First-principles data

formula & symmetry & case & expt. & functional & remark & result \\
\hline
tetragonal SrMgSbF & P4/nmm, tetragonal & - & - & DFT (r2SCAN) & - & F c-axis RMS displacement at 298 K 0.115 angstrom; √⟨u_⊥c²⟩ of F at 298 K 0.114 angstrom \\
tetragonal YTa$_{4}$C$_{4}$ & I4/m, tetragonal & - & - & DFT (r2SCAN) & - & Y 4d partial density of states at the Fermi level per eV per Y atom 0.34; Ta 5d partial density of states at the Fermi level per eV per Ta atom 0.30; C 2p partial density of states at the Fermi level per eV per C atom 0.063 \\
tetragonal Ba$_{2}$Bi$_{2}$O$_{5}$ & P4/mmm, tetragonal & - & - & HSE06 + SOC & - & intrinsic electrical conductivity divided by the relaxation time at room temperature 12 ×10¹⁸ per Ω m s; intrinsic electrical conductivity divided by the relaxation time at 600 K 15 ×10¹⁸ per Ω m s; intrinsic electrical conductivity divided by the relaxation time at 900 K 19 ×10¹⁸ per Ω m s \\
rhombohedral La$_{4}$Ti$_{3}$O$_{12}$ & R$\bar{3}$, rhombohedral & - & band gap 3.95 eV (powder, diffuse reflectance onset) & hybrid DFT (HSE06) & - & computed E$_{g}$ (direct) 4.56 eV \\
tetragonal MgMoPd$_{6}$ & P4/mmm, tetragonal & - & - & DFT (r2SCAN) & - & modulus of rigidity (G) 87.4 GPa; E 226 GPa; negative ratio of transverse to axial strain 0.29; mass per unit volume 10.5 g/cc; bulk modulus −V(∂P/∂V) 183 GPa; A^U 0.60 \\
orthorhombic Ti$_{2}$Sn$_{3}$O$_{10}$ & Cmmm, orthorhombic & - & - & DFT (r2SCAN) & - & mass per unit volume 5.93 g/cc; energy relative to competing phases 25 meV atom⁻¹; cohesive energy 5.60 eV atom⁻¹ \\
cubic Cs$_{2}$MnCl$_{6}$ & Fm$\bar{3}$m, cubic & - & - & r2SCAN+U+rVV10 & - & mass per unit volume 3.44 g/cc; energy relative to competing phases -50 meV atom⁻¹ \\
cubic V$_{3}$Ru & Fm$\bar{3}$m, cubic & neutral vanadium vacancy defect (next to 8 V), calculated in a cell of 32 atoms & - & DFT (PBEsol) & - & density of electronic states g(E) within roughly 0.4 eV on either side of the Fermi level 0.760 states/eV per atom \\
tetragonal Ti$_{5}$WAu$_{2}$ & P$\bar{4}$m2, tetragonal & - & - & DFT (PBEsol) & - & c$_{33}$ 342.3 GPa; c$_{44}$ 74.38 GPa; Poisson's ratio (Hill) 0.284; longitudinal sound velocity v$_{l}$ (polycrystalline) 5.242 km/s; transverse acoustic velocity v$_{T}$ in polycrystalline form 2.877 km/s; θ$_{D}$ from elastic constants 379.9 K \\
tetragonal SrAu$_{2}$ZnSi & I$\bar{4}$m2, tetragonal & - & - & DFT (r2SCAN) & - & Zn quadrupolar coupling constant C$_{Q}$ (absolute value) 7.82 MHz; highest Zn NQR frequency 2.35 MHz; principal component of the electric field gradient at the silicon site -1.35 ×10²¹ V/m²; EFG asymmetry (Si) 0.00 \\
monoclinic Sr$_{2}$NpO$_{5}$ & C2/c, monoclinic & - & - & r2SCAN+U & - & heat of formation -3.3 eV atom⁻¹ \\
Mg2ZnS3 & Cc & - & - & DFT (r2SCAN) & - & bulk modulus K 65 GPa \\
monoclinic C$_{7}$H$_{7}$Br$_{2}$N & P2$_{1}$/c, monoclinic & - & - & r2SCAN+rVV10 shifted to the HSE06 gap & - & long-wavelength index of refraction 1.82; ion-clamped dielectric constant 3.33; 589 nm refractive index 1.87; long-wavelength refractive-index anisotropy 0.241; birefringence at 589 nm 0.282; Abbe value 23 \\
Mn3O2F4 & C2/m & - & - & r2SCAN+U & - & heat of formation -2.5 eV atom⁻¹ \\
orthorhombic ordered Cd$_{0.5}$Zn$_{0.5}$S$_{0.25}$Se$_{0.75}$ & Amm2, orthorhombic & - & - & DFT (r2SCAN) & - & reciprocal of the direction-averaged inverse hole effective mass 0.288 mₑ; frequency of the highest optical mode at Γ in the computed cell 271.4 cm-1 \\
rhombohedral Na$_{4}$CuPu$_{3}$S$_{8}$ & R$\bar{3}$m, rhombohedral & - & - & DFT (r2SCAN) & - & net magnetization 0.43 T; electron spin polarisation at ε$_{F}$ 100 % \\
triclinic BiZn$_{4}$Sb$_{7}$O$_{16}$ & P1, triclinic & - & - & r2SCAN+rVV10 & - & bulk modulus K 52 GPa \\
rhombohedral perovskite LaCuO$_{3}$ & - & uniaxial strain ε = -1.2% along [11$\bar{2}$0] & - & PBEsol+DMFT & - & largest screened d-shell local moment in the paramagnetic phase 0.111 Bohr magnetons; max. instantaneous d moment 0.942 Bohr magnetons; mass enhancement m*/m 1.317 \\
monoclinic VO(SeO$_{3}$) & P2$_{1}$/c, monoclinic & - & - & r2SCAN+U & - & energy above the convex hull 8 meV atom⁻¹; mass per unit volume 4.16 g/cc \\
HfMoO4 & C2/m & at 600 K & - & r2SCAN+U & - & median v$_{g}$ of heat-carrying phonons along the κ$_{max}$ direction 3.3 km/s; median lifetime of heat-carrying phonons along the direction of highest thermal conductivity 3.6 ps \\
Ag(100) (Fm$\bar{3}$m) on top of ThS$_{2}$(100) (Pnma) & - & - & - & r2SCAN+rVV10 & this method failed a lab check: work of separation & ideal work of separation (W$_{sep}$) 0.849 J m⁻² \\
monoclinic In$_{2}$O$_{3}$ & C2/m, monoclinic & at the lattice parameters of Sc$_{2}$O$_{3}$ & - & DFT (r2SCAN) & - & static dielectric constant ε$_{0}$ 15 \\
tetragonal Ba$_{2}$NiCuN & P4/mmm, tetragonal & - & - & DFT (r2SCAN) & - & heat of formation -0.3 eV atom⁻¹ \\
orthorhombic Na$_{4}$AuTl & Fmmm, orthorhombic & - & - & DFT (r2SCAN) & - & Im ε$_{inter}$ at ħω = 3 eV 3.1; Im ε$_{inter}$ at ħω = 5 eV 1.8 \\